Computed values

[r²SCAN0] tetragonal Li2BeCl4 (space group P-42c): volume = 27 Å³/atom
[r2SCAN] orthorhombic Mg5Au6 (space group Immm): volume = 18 Å³/atom
[PBEsol] Pu2C3-type Y2C3, -3% [110] uniaxial strain: volume = 13 Å³/atom
[M06-SX] cubic TaCoSi (space group F-43m): volume = 14 Å³/atom
[HISS] tetragonal AlCo2Ni (space group P4/mmm) (remark: doubtful: it relaxed to a cell whose proportions differ from the given one's by over 8%): volume = 12 Å³/atom
[PBEsol] triclinic Mg2Si2SbPAs2 (space group P1): volume = 24 Å³/atom
[r²SCAN+rVV10] monoclinic C17H15N3O3 (space group Cc): volume = 9 Å³/atom
[r2SCAN] antiperovskite Sc3PbB: volume = 20 Å³/atom; vs measured: volume 19.75 Å³/atom (diffraction)
[LDA] Mg2ZnAs2 (space group P3m1): volume = 19 Å³/atom
[r2SCAN] Ra3Sc2O5F2 (space group I4/mmm): volume = 17 Å³/atom
[r2SCAN] tetragonal RhHg2 (space group P4/mmm): volume = 21 Å³/atom; vs measured: volume 20.70 Å³/atom (diffraction)
[WC] trigonal La2AgIn3 (space group P3m1), external pressure of 6 GPa: volume = 24 Å³/atom